According to r²SCAN, In5IrBa in P4/mmm has an average Bader charge of Ba of 1.02 e, an average Bader charge of Ir of -1.34 e and an average Bader charge of In of 0.06 e.
According to r2SCAN shifted to the HSE06 gap, Na3Li3HgCl8 in R-3m has an optical absorption edge at 1 μm⁻¹ (direct transitions only) of 4.62 eV, a theoretical absorption threshold measured from the band-gap energy of 0.72 eV, an optical absorption edge at 10 μm⁻¹ (direct transitions only) of 5.17 eV, an α_direct at λ = 589 nm of 0.00 per μm and an ideal solar cell efficiency η (thickness L = 0.5 μm, direct absorption) of 0.0 %.
At the r²SCAN level, Ni2Sb3Te in Pm shows a CIE 1976 lightness of 82, a CIELAB a* of 0.00, a b* (CIELAB color) of 0.00 and a CIELAB chroma C* of 1.
According to r²SCAN, Ba2B2O5 in P-1 has a mh* (21° from b*) of 3.0 m0, a hole effective mass mh* at 10° to the [011] axis of 4.9 m0 and a mh* (12° from a) of 24 m0.
At the HSE level, SbAs in P2_13 shows a theoretical E_gap of 0.84 eV. Measurements on SbAs (R3m) find a band gap of 0 eV (metallic, no gap).
According to HSE06 + spin-orbit coupling, positive charge carriers (holes) in TlBr in Cmcm has a S at carrier concentration 1e+18 cm⁻³ and T = 600 K of 549 μV K⁻¹, a S at carrier concentration 1e+19 cm⁻³ and T = 600 K of 352 μV K⁻¹, a S at carrier concentration 1e+20 cm⁻³ and T = 600 K of 174 μV K⁻¹ and a S at carrier concentration 1e+21 cm⁻³ and T = 600 K of 77 μV K⁻¹.
At the r²SCAN level, SnLa2Si2 in P4/mbm shows an incompressibility of 66 GPa.
At the HSE level, FeLi3Cs2O4 in Ibam shows a theoretical direct band gap of 3.90 eV.
At the sX-LDA level, CsTlSe in P4/nmm shows a theoretical lowest direct bandgap of 1.147 eV and a reciprocal of the direction-averaged inverse hole effective mass of 1.158 m0.
According to r²SCAN, iridium-193 Mössbauer spectra of Ga5Ir2Sr in Immm has an Ir Mössbauer isomer shift with respect to iridium metal of 0.59 mm/s.
According to rVV10, SnVS2Se2 in P-3m1 (biaxially strained by +1% in the (0001) plane) has a lattice constant a of 3.655 angstrom, a unit cell dimension c of 11.75 angstrom, a crystal density of 4.785 g/cc, a mean NN distance of 2.587 angstrom, a shortest S nearest-neighbour distance of 2.602 angstrom and a longest S–neighbour distance in the first coordination sphere of 2.602 angstrom.
According to HSE, Ti4InTe8 in R-3m has a size of the largest magnetic moment inside any titanium atomic sphere of 0.49 μB.